Computed values

| Crystal | Space group | System | Functional | Remark | Result | experiment |
|---|---|---|---|---|---|---|
| TlHI2 | P21/c, No. 14 | - | r2SCAN+rVV10 | - | distance between the nearest hydrogen and iodine atoms 1.71 angstrom; distance between the nearest thallium and iodine atoms 3.39 angstrom | - |
| SrCuSF | P4/nmm, No. 129 | - | DFT-r2SCAN | - | V/N 17 Å³/atom | volume = 16.94 Å³/atom (diffraction) |
| brannerite-type MgV2O6 | C2/m | Mg 2p3/2 core level | DFT-HSE06 | - | binding energy with respect to the top of the valence band 47.02 eV | - |
| Er4NiGa12 | Im-3m, No. 229 | - | DFT-r2SCAN | - | Ga 4p orbital occupancy per atom 2.0; centroid of the occupied Ga 4p PDOS (E_F = 0) -3.62 eV | - |
| Zr6MnSb2 | P-62m, No. 189 | - | DFT-r2SCAN | - | modulus of rigidity (G) 57.2 GPa; Young's modulus E 146 GPa; Poisson ratio 0.27; density ρ 7.15 g/cm³; bulk modulus of elasticity 105 GPa; universal elastic anisotropy index 0.48 | - |
| PbTe | P63/mmc, No. 194 | -0.8% axial strain in the [11-20] direction | SevenNet-l3i5 (machine-learned potential) | without LO-TO splitting | highest optical phonon frequency at Γ 97 cm⁻¹ | unstrained PbTe (rock salt, Fm-3m): highest zone-centre phonon = 18 cm⁻¹ (5 K, optical spectroscopy) |
| AgTaO3 | C2/m, No. 12 | -0.8% (010) biaxial strain | DFT-HSE06 | - | computed energy band gap 3.3 eV | - |
| MnCo3Al2 | P4/mmm, No. 123 | - | DFT-r2SCAN | - | ΔE_f -0.4 eV atom⁻¹ | - |
| Hf3Pd4Bi2Sb2 | I-42m | - | DFT-r2SCAN | - | vibrational contribution to the free energy at 50 K 23 meV/atom; vibrational contribution to the free energy at 100 K 18 meV/atom; vibrational contribution to the free energy at 200 K -6 meV/atom; vibrational contribution to the free energy at 298 K -41 meV/atom; vibrational contribution to the free energy at 600 K -193 meV/atom; vibrational contribution to the free energy at 1000 K -455 meV/atom | - |
| MnFePtCo | Imm2, No. 44 | - | SevenNet-l3i5 (machine-learned potential) | - | V/N 12 Å³/atom | - |
| Sr2CaTe3 | P-3m1 | electrons | r2SCAN + SOC | - | maximum PF/τ at 300 K 10 ×10¹⁰ W/(m K² s); maximum PF/τ at 600 K 29 ×10¹⁰ W/(m K² s); maximum PF/τ at 900 K 51 ×10¹⁰ W/(m K² s) | - |
| Tl2SrSe2 | P-3m1, No. 164 | - | DFT-r2SCAN | - | ΔE_f -1.2 eV atom⁻¹ | - |
| La2YBiO4Te2 | Amm2, No. 38 | uniaxially strained by -3% along [010], zero transverse strain | MACE-MPA-0 (machine-learned potential) | - | E(ε) − E(0) 9.444 meV/atom; uniaxial stress (tension positive) -4.861 GPa | - |
| TeO2 | C2, No. 5 | at a pressure of 4.5 GPa | DFT-PBEsol | - | cell parameter a 6.854 angstrom; length of lattice vector b 4.486 angstrom; unit-cell parameter c 5.263 angstrom; density ρ 6.564 g/cm³; mean nearest-neighbour distance 1.949 angstrom; shortest center-to-vertex distance in the O coordination polyhedron 1.931 angstrom | TeO2 (paratellurite, P41212) at ambient pressure: density = 5.9 g/cm³ (single crystal, 293 K) |
| TiPtAu | P4/nmm, No. 129 | - | DFT-r2SCAN | - | 11 component of the elastic stiffness tensor in Voigt notation 231 GPa; 12 component of the elastic stiffness tensor in Voigt notation 192 GPa; 13 component of the elastic stiffness tensor in Voigt notation 142 GPa; 33 component of the elastic stiffness tensor in Voigt notation 305 GPa; 44 component of the elastic stiffness tensor in Voigt notation 75.9 GPa; 66 component of the elastic stiffness tensor in Voigt notation 125 GPa | - |
| Ba2Cu2Al3 | C2/m, No. 12 | - | DFT-r2SCAN | - | Ba 5p orbital occupancy per atom 5.9; centroid of the occupied Ba 5p PDOS (E_F = 0) -14.09 eV; Cu 3d orbital occupancy per atom 9.7; centroid of the occupied Cu 3d PDOS (E_F = 0) -3.46 eV; Al 3p orbital occupancy per atom 2.8; centroid of the occupied Al 3p PDOS (E_F = 0) -2.60 eV | - |
| Ca2IrAl3 | R-3m | - | DFT-r2SCAN | - | density of states at the Fermi level with spin-orbit coupling 0.44 per eV per atom; atomisation energy per atom including spin-orbit effects 4.10 eV atom⁻¹ | - |
| ordered Sr3.5Ca0.5PtO6 | R32, No. 155 | evaluated at temperature T = 300 K | DFT-r2SCAN | - | lattice thermal conductivity (k_L) 4.0 W/(m·K); lattice thermal conductivity κ_l in the absence of isotopic disorder 4.0 W/(m·K); lattice contribution to the thermal conductivity with 100 nm grains 2.9 W/(m·K); phononic thermal diffusivity 1.7 mm²/s; volumetric heat capacity at constant volume 2.37 MJ/(m³ K); mode-heat-capacity-weighted average anharmonic linewidth as a percentage of frequency 1.8 | - |
| CuGe7V16O48 | P-1, No. 2 | - | r2SCAN+U | - | density ρ 4.78 g/cm³; decomposition energy (negative if stable) 65 meV/atom | - |
| Y2HfIr2In3 | Amm2, No. 38 | - | DFT-r2SCAN | - | color coordinate L* 79; a* value -1; color parameter b* 5; CIE 1976 a,b chroma 5 | - |
| SrAl2C2 | P-3m1 | at 300 K | DFT-r2SCAN | - | lattice thermal conductivity (k_L) 20 W/(m·K); lattice thermal conductivity κ_l in the absence of isotopic disorder 20 W/(m·K); lattice contribution to the thermal conductivity with 100 nm grains 11 W/(m·K); phononic thermal diffusivity 9.2 mm²/s; volumetric heat capacity at constant volume 2.19 MJ/(m³ K); mode-heat-capacity-weighted average anharmonic linewidth as a percentage of frequency 0.91 | - |
| K2Mg(SeO4)2·6H2O | P21/c, No. 14 | - | DFT-r2SCAN | - | V/N 11 Å³/atom | - |
| RhPd2Pt2 | R-3m | - | r2SCAN + SOC | - | magneto-crystalline anisotropy energy density K_MCA 8.07 MJ/m³; E_MCA 3.8 meV per magnetic atom; anisotropy field 51 T; magnetic hardness parameter κ 7.95; theoretical (BH)_max 32 kJ/m³; total spin magnetisation (μ₀M_spin) 0.40 T | - |
| Bi4Si3O12 | I-43d, No. 220 | Si 2p XPS peak, reference: silicon, in space group 227 | DFT-r2SCAN | - | binding energy with respect to the top of the valence band 99.38 eV; XPS binding energy shift 0.59 eV; initial-state CLS -1.24 eV; screening contribution to the core-level shift 1.83 eV | - |